| compound | symmetry | system | theory | average volume per atom [Å3/atom] | observed |
|---|---|---|---|---|---|
| HfPtS2Se2 | Imm2 | - | PET-OMat-S (machine-learned potential) | 22.9 | - |
| NaMgAs | P4/nmm | -1% biaxial strain in the (001) plane | DFT (PBEsol) | 22.4 | unstrained NaMgAs (P4/nmm): volume = 23.18 Å³/atom (diffraction) |
| rock-salt calcium sulphide | - | at 1 GPa | DFT (PBE) | 22.9 | CaS (Fm-3m) at ambient pressure: volume = 23.03 Å³/atom (diffraction) |
| CuAu-ordered InGaP2 | P-4m2 | - | GFN1-xTB (tight binding) | 24.1 | - |
| calcium cobalt boride CaCo<sub>4</sub>B<sub>4</sub> | P4<sub>2</sub>/n | - | DFT (r2SCAN) | 10.0 | - |
| K<sub>4</sub>TaSe<sub>4</sub>F | P-43m | - | DFT (r2SCAN) | 32.9 | - |
| γ-titanium aluminide | P4/mmm | at 4 GPa | DFT (r2SCAN) | 15.6 | - |
| gallium aluminum phosphide GaAlP<sub>2</sub> | P3m1 | -2% uniaxial strain along [0001] | PET-OMat-S (machine-learned potential) | 20.6 | - |